Calculated properties

Ni2BaP2(001) slab in #139, top layer a half layer of Ba, then P by DFT-r2SCAN → direction-averaged surface stress (tensile positive) 1.0 N/m
ZrS2 in #166, 2D sheet, 1 layer by r2SCAN+D3(BJ) → surface ionisation energy 6.8 eV [lab value: ZrS2 (P-3m1): surface ionisation energy 6.9 eV (single crystal, (001) face, photoemission threshold)]
F-43m BAs(110) on P3121 GeO2(10-11) by r2SCAN+rVV10 → shortest interatomic distance across the interface 1.40 Å
SnAlSc6C2 in #225 by PET-OMAD-S (machine-learned potential) → bulk elastic modulus 101 GPa
AuPd2Mg5 in #55 by DFT-r2SCAN → formation enthalpy -0.5 eV/atom
C4H4KN3O5 in P21/c by r2SCAN+rVV10 shifted to the HSE06 gap → 589 nm refractive index for polarization 22° off the c-axis 1.45, refractive index nb at 589 nm 1.78, refractive index for 589 nm light polarised at an angle of 27° to the a-axis 1.79
monoclinic HfO2 in P21/c, Ca on Hf's site next to Lu on Hf's site by DFT-HSE06 (remark: the host may rearrange around Ca_Hf–Lu_Hf(+2); shallow levels aren't counted) → highest charge state in which the defect is stable 2 e
In4BiAgSe8 in #160 by r2SCAN+rVV10 → threshold photon energy ħω_ib for interband absorption 0.36 eV, opaque-surface solar absorptance α_sol 69 %, luminous transmittance of a 10 nm thick film 53 %, hyperbolic bandwidth 0.00 eV, average interband dielectric loss factor ε″ over the 800–2500 nm band 1.4